Computed values

Formula; Symmetry; System; Theory; Remark; Result; lab value
ZnS; P3m1; -2.4% biaxial strain in the (11-20) plane; SCAN0; -; calculated direct band gap 4.403 eV; unstrained ZnS (sphalerite, F-43m): band gap = 3.7 eV (0 K)
wurtzite ZnO; P63mc; -0.8% biaxial strain in the (10-10) plane; TASK; -; calculated direct band gap 2.038 eV; unstrained ZnO (wurtzite, P63mc): band gap = 3.44 eV (low temperature)
MgBePb2As4; I-4; -; HISS; -; "calculated direct band gap 0.701 eV; hole effective mass mh* harmonically averaged over directions 0.133 m₀"; -
Ga2PSb; R3m; biaxially strained by +2.4% in the (0001) plane; revPBE0+SOC; -; "calculated direct band gap 0.582 eV; energy relative to the unstrained structure 12.47 meV atom⁻¹; average in-plane stress (tensile positive) 3.222 GPa"; -
Ga3AlN3P; R3m; (0001) plane strained biaxially by -1.5%, remaining dimensions unchanged; evGW@r2SCAN; -; calculated direct band gap 1.123 eV; -
CaBAsO5; P3121; -; PBEsol; -; calculated direct band gap 2.954 eV; -
Be3N2; P63/mmc; (0001) plane strained biaxially by +2.4%, remaining dimensions unchanged; TM; -; calculated direct band gap 4.577 eV; Be3N2 (Ia-3): band gap = 3.8 eV (film, ellipsometry)
KRbAl2Se4; Pm; lattice fixed to that of KRbAl2S4; r2SCAN; -; calculated direct band gap 3.634 eV; -
Pb2Mg4SSe5; P3m1; lattice fixed to that of Pb2Cd4SSe5; B3PW91; -; calculated direct band gap 2.378 eV; -
Ga2S3; I41md; [001] axis strained by +2%, remaining dimensions unchanged; HSE06; -; "calculated direct band gap 3.606 eV; energy relative to the unstrained structure 1.451 meV atom⁻¹; σ_uniaxial (tensile > 0) 1.115 GPa"; unstrained Ga2S3 (Cc): band gap = 3.4 eV
Sc2Ga3N5; Imm2; -; vdW-DF-cx; -; calculated direct band gap 2.622 eV; -
Na5InF8; I-4; -; sX-LDA; -; calculated direct band gap 6.928 eV; -
Si2GeSn; Pmm2; biaxially strained by +4.5% in the (001) plane; B3PW91; -; calculated direct band gap 1.092 eV; -
CdZn3S4; Amm2; biaxially strained by -0.8% in the (001) plane; MS1; -; calculated direct band gap 2.143 eV; Cd0.25Zn0.75S (alloy, P63mc): band gap = 3.2 eV (film, optical absorption)
C7H5P; Pc; at a pressure of 1.5 GPa; HSE06+D3; -; calculated direct band gap 3.880 eV; -
SiGe7; P-4m2; -2% uniaxial strain along [110]; rMGGAC; doubtful: the run may have ended in a false, metastable or unconverged electronic or spin state; calculated direct band gap 1.025 eV; -
WMoS3Te; -; two-dimensional crystal; HSE06@PBE; -; calculated direct band gap 1.865 eV; -
Ag4HClBr2; P2/m; -; HSE06; -; calculated direct band gap 1.775 eV; -
Cu3PSe4; Pmn21; -; evGW0@r2SCAN; doubtful: the result may owe much to the strain of another method's geometry; calculated direct band gap 0.711 eV; band gap = 1.35 eV (optical band gap)
C17H10FN3O2; P-1; at 4.5 GPa; HSE06+D3(BJ); doubtful: the cell isn't fully relaxed; calculated direct band gap 3.037 eV; -
NaCNS; Pbcm; -; PBEsol; -; calculated direct band gap 4.129 eV; -
Au2ZnGeS4; Pmn21; -; HSE06; -; calculated direct band gap 2.018 eV; -
AlSCl; R3m; -; LDA; -; calculated direct band gap 3.591 eV; -
Sc2SrSnO6; R3; -; HSE06; -; calculated direct band gap 5.077 eV; -